crystal; symmetry; system; method; remark; result; experiment
NiTiSnSe3; P2_1/m; -; r2SCAN+rVV10; -; "plasma frequency 0.60 eV; r.m.s. Fermi speed 1.61 ×10⁵ m/s; ρλ 240 ×10⁻¹⁶ Ω m²; ħω_p,min 0.25 eV; largest principal plasma frequency 0.83 eV; best-axis ρλ 138 ×10⁻¹⁶ Ω m²"; -
Amm2 BaTiO3(100) on top of P-4m2 HgCdTe2(001) [zincblende (100)]; -; -; r2SCAN+rVV10 with HSE06 band edges; -; "VBO (BaTiO3 relative to HgCdTe2) -2.18 eV; CBO (BaTiO3 relative to HgCdTe2) 0.90 eV"; -
F-43m LiZnN(110)/P2_1/c TaON(100) interface; -; -; r2SCAN+rVV10; -; "work of separation 1.81 J/m^2; shortest film–substrate distance 1.86 angstrom; interfacial dipole shift -1.54 eV"; -
LuY7O12; I212121; -; DFT-r2SCAN; -; "n(Lu 5d) per atom summed over filled states 1.2; centre of gravity of the occupied Lu 5d states with respect to the top of the valence band -2.05 eV; n(Lu 4f) per atom summed over filled states 14; centre of gravity of the occupied Lu 4f states with respect to the top of the valence band -1.34 eV; n(Y 4d) per atom summed over filled states 1.2; centre of gravity of the occupied Y 4d states with respect to the top of the valence band -2.05 eV"; -
KAg2IrF8; P2/m; -; DFT-r2SCAN; -; "nearest-neighbour Ir–F distance 1.92 angstrom; nearest-neighbour Ag–F distance 2.20 angstrom; nearest-neighbour K–F distance 2.58 angstrom"; -
Sc4GaCBi; Cmcm; -; DFT-r2SCAN; -; "n(C 2p) per atom summed over filled states 3.5; mean energy of the filled carbon 2p states measured from the Fermi level -2.98 eV; n(Bi 6s) per atom summed over filled states 1.6; mean energy of the filled bismuth 6s states measured from the Fermi level -11.71 eV; n(Bi 6p) per atom summed over filled states 4.0; mean energy of the filled bismuth 6p states measured from the Fermi level -3.20 eV"; -
Ga2TeS2; Cc; Si on Ga's site, site 4a at 0 0.07 0, in the growth that favours it most; r2SCAN+rVV10 with HSE06 band edges; further charges may be stable; "defect formation energy at the valence band maximum (q = +1) -0.47 eV; defect formation energy at the valence band maximum (q = -1) 3.62 eV"; -
Sr2MgSb2; Cmc2_1; at 300 K; r2SCAN+rVV10; -; "single-grain lattice thermal conductivity κl (a axis, 100 nm grain) 1.9 W/mK; intragranular κ_lat along the b axis (grain size 100 nm) 1.0 W/mK; intragranular κ_lat along the c axis (grain size 100 nm) 1.6 W/mK"; -
ZrTa3N4; Pm-3m; -; DFT-r2SCAN; -; "transparency bandwidth above the lowest plasmon energy 0.00 eV; energy width of the hyperbolic regime 0.00 eV; CIE 1976 a,b chroma 4; CIELAB L* 96; CIELAB a* 0.00; CIE 1976 colour parameter b* 4"; -
TlBe2PuF8; P-1; -; r2SCAN+U; -; magnetic moment per atom 0.4 μB/atom; -
Nd2Fe17N3; R-3m; -; DFT-r2SCAN; -; "total magnetic moment without the 4f contribution 44.80 μB per formula unit; magnetization μ₀M without 4f moments 1.85 T; Fermi-level spin polarization in percent (4f moments excluded) 3"; -
SrNiIn; C2/m; -; DFT-r2SCAN; -; V/N 25 Å^3/atom; -
InAlN2; Pmc2_1; substitutional silicon impurity at the aluminum site, in equilibrium with the phases into which the crystal would decompose; r2SCAN with HSE06 band edges; further charges may be stable; E_form (EF at midgap) -0.68 eV; -
I4/m Nb5Te4(110)/Ia-3 Y2O3(110) interface; -; -; r2SCAN+rVV10; this method failed a lab check: work of separation; work of separation 0.72 J/m^2; -
TiTaSi2Sb2; P4mm; -; DFT-r2SCAN; -; "Ti-3d N(EF) per eV per Ti atom 0.70; Ta-5d N(EF) per eV per Ta atom 0.49; Si-3p N(EF) per eV per Si atom 0.079; Sb-5s N(EF) per eV per Sb atom 0.008; Sb-5p N(EF) per eV per Sb atom 0.13"; -
B2 ScCu (110); -; terminated by ScCu over ScCu; DFT-r2SCAN; -; work function 3.6 eV; -
MgRu4FeGa2; P4/mmm; substitutional germanium impurity at the gallium site (14-fold site), 1 in 8; DFT-r2SCAN; not the ground state; "mean density of states in a window of roughly ±0.4 eV centred on EF 0.762 states/eV per atom; spin polarization near the Fermi level 22.71 %; total magnetic moment per cell 8.882 μB; maximum local spin moment 2.789 μB"; -
Rb4Sn3Cl10; I4/mmm; -; r2SCAN+rVV10; -; E_form -1.7 eV/atom; -
PdLiIn2; Fm-3m; -; MACE-MPA-0 (machine-learned potential); -; minimum optical phonon frequency ω_min at the Γ point (imaginary modes negative) 101.9 cm^-1; -
AgIn3Se5; P1; -; r2SCAN+rVV10; -; "mean Bader basin volume V_Bader of Ag 23.7 Å3; mean Bader basin volume V_Bader of In 21.0 Å3; mean Bader basin volume V_Bader of Se 32.9 Å3"; -
Pmn2_1 Ag3PSe4(010)/P6_3mc CdS(10-10) interface; -; -; r2SCAN+rVV10; -; "work of separation 0.69 J/m^2; shortest film–substrate distance 2.49 angstrom; interfacial dipole shift -0.44 eV"; -
AlN; -; substitutional germanium impurity at the aluminum site next to interstitial hydrogen; DFT-HSE06; shallow levels aren't counted; "highest stable charge state q_max 2 e; lowest stable charge state -2 e"; -
Pd3As; P1; substitutional silicon impurity at the arsenic site, 1 in 8; r2SCAN-L; doubtful: it includes the strain energy of another functional's geometry; substitution energy -0.8 eV; -
La2VWN4; P4/mmm; 1 + 1 superlattice; DFT-PBEsol; -; "elastic stiffness c33 219.6 GPa; elastic stiffness c44 108.7 GPa; ν_VRH 0.225; longitudinal wave velocity of the polycrystalline aggregate 6.531 km/s; speed of sound (shear waves, polycrystal) 3.892 km/s; θD from elastic constants 537.2 K"; -
ZrGeTe3Se; Cmc2_1; -; r2SCAN+rVV10; -; "⟨q_Bader⟩(Zr) 1.72 e; ⟨q_Bader⟩(Ge) 0.43 e; ⟨q_Bader⟩(Te) -0.47 e; ⟨q_Bader⟩(Se) -0.72 e"; -
V(BF4)2; C2/c; -; r2SCAN+U; -; "n(V 3d) per atom summed over filled states 3.4; centre of gravity of the occupied V 3d states with respect to the top of the valence band -0.50 eV; n(B 2p) per atom summed over filled states 0.8; centre of gravity of the occupied B 2p states with respect to the top of the valence band -8.63 eV; n(F 2p) per atom summed over filled states 5.5; centre of gravity of the occupied F 2p states with respect to the top of the valence band -6.39 eV"; -
AgMgGaSe3; Cm; substitutional silicon impurity at the gallium site, in the growth that favours it most; r2SCAN+rVV10 with HSE06 band edges; further charges may be stable; "defect formation energy at the valence band maximum (q = +1) 0.24 eV; defect formation energy at the valence band maximum (q = -1) 3.20 eV"; -
β-Li3Sb; -; -; DFT-HSE06; -; "electronic dielectric constant 8.93; refractive index n 2.99; birefringence 0.000; below-gap reflectance 0.248; optical polarizability 12.1 Å³ per formula unit"; -
HfCoNi4; F-43m; substitutional copper impurity at the nickel site, 1 in 16; DFT-r2SCAN; -; substitution energy 0.3 eV; -
ScIrSi; Pnma; -; DFT-r2SCAN; -; V/N 16 Å^3/atom; -
BiNbReO6; Pna2_1; -; DFT-HSE06; -; computed bandgap energy 2.2 eV; -
α-BaZn2As2; Pnma; -; DFT-PBEsol; -; V/N 22 Å^3/atom; volume = 23.19 Å³/atom (diffraction)